Simulation summary

With r2SCAN+U, we obtain for 6H-Ba$_{3}$Cr$_{2}$MoO$_{9}$ a highest mode slope of 5.3 cm-1/GPa, a highest mode Gruneisen parameter of 0.98, a least Gruneisen parameter of modes from 50 cm-1 of 0.48 and a bulk modulus of 140 GPa.
Calculations on interstitial Ag in TmAgSe2 (P212121) (in the growth that favours it most) with r2SCAN with HSE06 band edges yield a formation energy with Fermi level in mid gap of 0.82 eV.
With r²SCAN, we obtain for La$_{2}$Pd$_{2}$Ag (No. 127) a resistivity rise at 300 K of 0.34 % per K, a resistivity at 77 K of 12 μΩ cm, a resistivity of 8nm wire along best of three axes at 300 K of 54 μΩ cm, a current weighted mean free path at 300 K of 4.0 nm, a Drude lifetime at 300 K of 7.3 fs and an electronic thermal conductivity by Wiedemann Franz at 300 K of 13 W/(m K).
Calculations on Eu2Mg3H10 (C2/m) with r2SCAN shifted to the HSE06 gap yield a refractive index at long wavelengths of 2.11, an electronic permittivity of 4.44, a refractive index at 589 nm of 2.30, a birefringence at long wavelengths of 0.023, a birefringence at 589 nm of 0.036 and an onset of direct absorption at 1 per μm of 2.36 eV.
With r2SCAN+rVV10, we obtain for 2H-tungsten telluride (biaxial ε$_{∥}$ = +1.6%, (0001) plane) a volume of 26.3 Å³ per atom.
Measurements on HgI (I4/mmm) find a volume of 34.92 Å³/atom (150 K, diffraction). Calculations on HgI (mercury(I) iodide) (No. 139) with HSE06+D3 yield a volume of 37.3 Å³ per atom.
Calculations on Na(110) bonded to MnP-type PtSi(011) with r2SCAN+rVV10 yield a work of separation of 1.59 J/m², a work of adhesion (at most twice the metal's surface energy) of 0.53 J/m², a contact angle of 0 degrees and a spacing of 1.67 Å.
With r²SCAN, we obtain for Ag2HgSiS4 (Pmn21) an elastic constant (C44) of 12.9 GPa, an elastic constant (C55) of 14.8 GPa and an elastic constant (C66) of 13.5 GPa.
Calculations on CaInBr$_{3}$ (No. 63) with r2SCAN+rVV10 (remark: without LO-TO splitting) yield a highest zone-center phonon frequency of 217 cm⁻¹.
With optB86b-vdW, we obtain for Ca2CdNSb (P4/mmm) a volume of 21.3 Å³ per atom.
Calculations on Ag$_{3}$Zn$_{2}$In$_{2}$ (No. 2) with r²SCAN yield an interband ε2 (0.5 eV) of 89, an interband ε2 (0.75 eV) of 66, an interband ε2 (1 eV) of 44, an interband ε2 (1.25 eV) of 41, an interband ε2 (1.5 eV) of 36 and an interband ε2 (2 eV) of 23.
Calculations on Al$_{3}$PAs$_{2}$ (No. 119) (under 2 GPa pressure) with HSEsol yield a calculated band gap of 1.99 eV.